Simulation summary

HSE06+D3 run on GaTeSiAs (P3m1), 2D sheet, 4 ML finished: cleaving energy = 0.2 J/m^2
r²SCAN run on PtZnSi4N4 (P42/mcm) (remark: doubtful) finished: directionally averaged hole effective mass (harmonic mean) = 2.000 mₑ
r²SCAN run on Rb2CaTeO4F2 (I4/mmm) finished: formation enthalpy = -2.3 eV/atom
r2SCAN+rVV10 with HSE06 band edges run on TiN (100) on a ScPtSb (100) substrate (remark: this method failed a lab check: a barrier's change between two metals on one substrate) finished: Ec − EF at the interface = 0.807 eV, EF − Ev at the interface = -0.0304 eV
r²SCAN run on Ag3SnSe3 (R-3) finished: elastic stiffness constant C11 = 52.9 GPa, elastic stiffness constant C12 = 33.1 GPa, elastic stiffness constant C13 = 28.8 GPa, elastic stiffness constant C33 = 79.5 GPa, elastic stiffness constant C44 = 28.6 GPa, elastic stiffness constant C14 = 0.4 GPa
OFR2 run on Cu3Sn (P63/mmc), +2% biaxial strain in the (0001) plane finished: volume = 14 Å³/atom [measured: unstrained Cu3Sn (Cmcm): volume = 14.29 Å³/atom (293 K, diffraction)]
r2SCAN+rVV10 run on C12H7N2O7Pr (Cc) finished: volume = 10 Å³/atom
r²SCAN run on Mg5MnSe6 (C2/m), temp. 300 K finished: ω at 50% κph accumulation (100 nm grains) = 78 1/cm, ω at 90% κph accumulation (100 nm grains) = 158 1/cm
r²SCAN run on MgGaF5 (010) surface (C2221), terminated by 2 F, with Mg beneath finished: unoccupied surface-state depth (Ec − Ess) = 0.22 eV, isotropic surface stress f (tensile positive) = -1.3 N/m
r²SCAN run on CuPtGaO4 (Imma), temp. 300 K finished: median MFP of heat-carrying phonons = 55 nm, median group velocity vg of the heat carriers = 2.6 km s⁻¹, median τ of heat-carrying phonons = 17 ps
r²SCAN run on PtNi2, (010) film, about 11 Å thick, with Fe for the outermost Ni finished: density of states N(E) averaged over approximately EF ± 0.2 eV = 0.904 states/eV per atom, electron spin polarization in an energy window around EF = -76.99 %, largest single-site spin moment (m_max) = 3.414 μB
r2SCAN+rVV10 run on KCuScCl6 (C2) finished: magnetization M = 0.1 μB/atom
r²SCAN run on Y6AlS5 (C2/m) finished: incompressibility = 84 GPa
HISS run on SnSbAsO6 (P312) finished: incompressibility = 126 GPa
r2SCAN with HSE06 band edges run on Si2(CN2)N2 (Aea2), aluminum dopant on a silicon site (Al_Si) (remark: further charges may be stable) finished: full width at half maximum of the emission band at room temperature for electron capture at charge 0 = 0.61 eV
r²SCAN run on Sr3Ir4Zn2 (C2/m) finished: closest Ir–Ir contact distance = 2.45 Å, minimum Ir–Zn interatomic distance = 2.57 Å, minimum Sr–Ir interatomic distance = 3.01 Å